Calculated properties

Calculations on Ni2Te3O8 [C2/c] (at 600 K) with r2SCAN+U yield a median mean free path of heat carriers of 15 nm, a median phonon group velocity (heat-carrying modes) of 2.3 km s⁻¹ and a median phonon scattering time for heat-carrying modes of 6.0 ps.
With r2SCAN+rVV10, we obtain for a-Al-Sr-O (cation ratio Al:Sr = 72:28) (remark: a learned potential made the glass) a harmonic phonon specific heat at 500 K of 0.766 J/g·K and a harmonic phonon specific heat at 600 K of 0.801 J/g·K.
With r²SCAN, we obtain for Er2Fe3Si5 [P4/mnc] an Er 5d electron count per atom (filled states) of 2.5, an occupied Er 5d band centre relative to E_F of -3.20 eV, a Fe 3d electron count per atom (filled states) of 7.1, an occupied Fe 3d band centre relative to E_F of -1.89 eV, a Si 3p electron count per atom (filled states) of 2.8 and an occupied Si 3p band centre relative to E_F of -4.07 eV.
With r2SCAN+U+rVV10, we obtain for VI2 [R-3m] a largest local spin moment inside an integration sphere of 2.69 Bohr magnetons.
Calculations on a dilute Al impurity in Pt₃GaSi₅ (platinum gallium silicide) [Imm2, no. 44] with r²SCAN yield a heat of solution of aluminum on the silicon sublattice of -1.12 eV and an Al_Si defect relaxation volume ΔV_rel of 1.0 Å^3.
With r2SCAN+rVV10, we obtain for single-layer antimonene in contact with Mg(10-10) (remark: the sheet didn't stay whole) an ideal work of separation (unrelaxed) of 1.063 J/m2, an out-of-plane spacing between the 2D layer and the electrode of 2.298 Å and a work function Φ of the contact of 3.754 eV.
With r2SCAN with HSE06 band edges, we obtain for antisite O on the F sublattice in barium aluminum borate difluoride [P-62c, no. 190] a zero-phonon line for electron capture in charge state 0 of 5.39 eV, a lattice reorganization energy λ (e⁻ capture, initial q = 0) of 1.68 eV, an average phonon energy ⟨ħω⟩ for electron trapping at a defect of charge 0 of 61 meV, a Huang–Rhys factor (lower bound) for electron capture in the 0 charge state of 27.6, a classical barrier height E_b for radiationless electron capture at defect charge 0 of 2.06 eV and a free-to-bound emission peak (radiative electron capture, initial q = 0) of 3.72 eV.
Calculations on LuOsH₆ (lutetium osmium hydride) [R-3m, no. 166] with PBEsol yield a lowest optical phonon frequency at Γ (imaginary shown as negative) of -593.0 cm-1.
Experimentally, MoTe2 (P21/m) has a formation enthalpy of -84 kJ/mol (powder, 298.15 K, quoted from O'Hare and Hope). With optB86b-vdW, we obtain for alpha-molybdenum(IV) telluride a formation enthalpy of -0.25 eV/atom.
With r²SCAN, we obtain for SrPd4SbAs2 [P4/mmm] a Sb quadrupolar coupling constant C_Q (absolute value) of 94.9 MHz, a max. NQR freq. (Sb) of 28.5 MHz, an As-site V_zz of 14.2 ×10²¹ V/m², an asymmetry parameter η of the As EFG tensor of 0.00, an As quadrupolar coupling constant C_Q (absolute value) of 107 MHz and a max. NQR freq. (As) of 53.5 MHz.
With r2SCAN+U, we obtain for Cl₂Fe₂O₄Sr₃ [I4/mmm, no. 139] (absolute temperature 600 K) a phonon thermal conductivity of 1.8 W m⁻¹ K⁻¹, a k_L (no isotope scattering) of 1.8 W m⁻¹ K⁻¹, a lattice thermal conductivity at a grain size of 100 nm of 1.7 W m⁻¹ K⁻¹, a phonon thermal diffusivity D_ph of 0.77 mm²/s, a C_V/V of 2.40 MJ/(m³ K) and a heat-capacity-weighted anharmonic linewidth-to-frequency ratio in percent of 7.1.
Calculations on Y₂Ag₂Au intermetallic [I4/mmm, no. 139] with r²SCAN yield an average QTAIM charge of Y of 1.70 e, an average QTAIM charge of Ag of -0.78 e and an average QTAIM charge of Au of -1.84 e.
Calculations on TiVS₃ (titanium vanadium sulfide) [R-3, no. 148] with r²SCAN yield an average electron effective mass of 1.90 mₑ.
With r2SCAN+rVV10 with HSE06 band edges, we obtain for Cd vacancy in CdZnTe2 [Cm] (site 2a at 0.24 0 0.91, in the growth that favours it most) (remark: further charges may be stable) a formation energy ΔE_f with the Fermi level at the center of the bandgap of 0.63 eV.
With r2SCAN+rVV10, we obtain for B₃CaTe [I4/mmm, no. 139] a mean atomic volume of 17.1 Å3/atom.
With r²SCAN, we obtain for HoBi2O4Cl [P4/mmm] an electron Fröhlich coupling constant of 1.46, a binding energy of the electron polaron of 70 meV, an effective mass of the electron polaron of 0.37 mₑ, a valence-band Fröhlich constant of 2.89, a polaron binding energy E_p (holes) of 143 meV and a m* (hole polaron) of 2.0 mₑ.